At the DFT-LDA level, a two-dimensional crystal of ordered GeSe0.5Te0.5 shows a calculated E_gap of 0.6 eV.

At the r2SCAN meta-GGA level, BaSrAgGe (F-43m) shows an ε″ (interband, 3 eV) of 7.6 and an ε″ (interband, 5 eV) of 5.3.

According to r²SCAN+rVV10, the rhombohedral Bi2Se3 (0001)/tetragonal BaTiO3 (110) interface has an interfacial work of separation of 0.30 J m-2, a shortest interatomic distance across the interface of 2.73 Å and an interfacial dipole shift of 0.04 eV.

At the r²SCAN+rVV10 with HSE06 band edges level, N_i in ThNI (P4/nmm) (in the growth that favours it most) shows an energy of defect formation with the Fermi level at the gap centre of 3.51 eV.

At the Boltzmann equation in r²SCAN+U level, Fe2P2O7 (P2_1/c) shows a coherence fraction κC/κL at room temperature (r2SCAN+U, BTE) of 20.54 % and a mean phonon Γ/ω (r2SCAN+U, 300 K) of 2.4 %.

According to r2SCAN meta-GGA, chalcopyrite CdSiP2 (at 300 K) has a percentage ratio of third-order to harmonic forces under classical thermal sampling of 17, a four-phonon share of heat-carrying phonon scattering in per cent of 11 and a percent of lattice heat conduction due to interband phonon tunneling of 1.

According to HSE06 hybrid DFT, free carriers (electrons) in Cs2KSmCl6 (Fm-3m) has an absolute Seebeck coefficient S(T = 600 K) at doping level N = 1e+18 cm⁻³ of -744 μV K⁻¹, an absolute Seebeck coefficient S(T = 600 K) at doping level N = 1e+19 cm⁻³ of -546 μV K⁻¹, an absolute Seebeck coefficient S(T = 600 K) at doping level N = 1e+20 cm⁻³ of -349 μV K⁻¹ and an absolute Seebeck coefficient S(T = 600 K) at doping level N = 1e+21 cm⁻³ of -162 μV K⁻¹.

At the r2SCAN meta-GGA level, Ca2ZnGe2O7 (P-421m) shows a powder SHG coefficient of 0.21 pm/V, a max. d_SHG (all polarizations parallel) of 0.29 pm/V and a Miller δ of 0.022 pm/V.

At the r2SCAN meta-GGA level, Ca3HgO4 (R-3) shows a shear modulus of 37 GPa and a Young's modulus E of 102 GPa.

At the HSE06 hybrid DFT level, Cr_Cd in ordered Hg0.25Cd0.75S (P-43m) shows an E(2+/+) - E_VBM of 0.04 eV, an E_CBM - E(2+/+) of 1.62 eV, an E(+/0) - E_VBM of 0.77 eV and an E_CBM - E(+/0) of 0.89 eV.

According to DFT (PBEsol), WPt2Cu (Pmmm) has a formation enthalpy of -0.2 eV per atom.

At the LDA+U level, Zn3In2Se6 (R3) shows a reciprocal of the direction-averaged inverse hole effective mass of 0.325 m_e.

At the r²SCAN+rVV10 level, TlPdUSe3 (Cmcm) shows an n-type DOS effective mass of 7.6 m_e, a CB effective density of states at room temperature of 5.3e+20 cm^-3, an energy distance to the next-lowest conduction band with the same spin orientation of 0.00 eV, a hole effective mass of 2.3 m_e, a mh* (DOS) of 5.2 m_e and a Nv at room temperature of 3e+20 cm^-3.

At the r²SCAN+rVV10 shifted to the HSE06 gap level, BaSe2 (I4/mmm) shows a n(0) of 2.32, an ε∞ of 5.40, a 589 nm refractive index of 2.66, a Δn(λ → ∞) of 0.331, a birefringence at a wavelength of 589 nm of 0.378 and a direct absorption edge (α = 1 μm⁻¹) of 2.08 eV.

According to r2SCAN meta-GGA, Ba2CuZn3Sn4 (P-4m2) has a real part of the dielectric function at 633 nm of 4.2 and a dielectric loss factor ε″ at 633 nm wavelength of 19.

According to PBEsol+U, Li2ZnGeS4 (I-42m) has an average volume per atom of 19 A^3/atom. In the lab, Li2ZnGeS4 (Pc) shows a volume of 19.84 Å³/atom (296 K, diffraction).

At the r2SCAN meta-GGA level, Mn2Pd5Sb (Pbam) shows an occupation n_3d per Mn atom of 5.4, a band center ε_3d − EF of occupied Mn states of -3.50 eV, an occupation n_4d per Pd atom of 9.4, a band center ε_4d − EF of occupied Pd states of -3.34 eV, an occupation n_5s per Sb atom of 1.6 and a band center ε_5s − EF of occupied Sb states of -10.62 eV.

At the MS-PBEl level, TiIrCoCu (F-43m) (remark: doubtful) shows a near-EF spin polarization of -73.90 %.

At the RPA+ on HSE06's orbitals level, diffusion of the In_Hf-Vac_Hf complex in monoclinic HfO2 (q = -5) (remark: The guest and the vacancy have formal charges of one sign, so they may repel, and be kept together only by the definition; this method missed its lab check) shows a ΔEm ([0 0 1] direction) of 3.00 eV.

According to r2SCAN meta-GGA, Cu10ZnAl6 (P-31m) has a 400–700 nm absorption cross section per volume of a sphere in water in the small-particle limit of 13 μm²/μm³ and a 700–1350 nm absorption cross section per volume of a sphere in water in the small-particle limit of 4.7 μm²/μm³.

According to r²SCAN+rVV10 shifted to the HSE06 gap, C5H13N3O3 (P-1) has a n(0) of 1.56, an ε∞ of 2.44, a 589 nm refractive index of 1.58, a Δn(λ → ∞) of 0.163, a birefringence at a wavelength of 589 nm of 0.175 and a reciprocal dispersive power of 52.

According to HSE06 hybrid DFT, N vacancy in Ca6GaN5 (P63/mcm) (site 4d at 1/3 2/3 0) (remark: further charges may be stable) has an E(3+/2+) - E_VBM of 0.12 eV, an E_CBM - E(3+/2+) of 1.51 eV, an E(2+/+) - E_VBM of 1.15 eV, an E_CBM - E(2+/+) of 0.48 eV, an E(+/0) - E_VBM of 1.60 eV and an E_CBM - E(+/0) of 0.03 eV.

According to r2SCAN meta-GGA, Ti5As3 (P6_3/mcm) has a Weiss constant θ of 112 K.

According to r²SCAN+rVV10, CdAlSbS (Pca2_1) has a formation enthalpy of -0.5 eV per atom.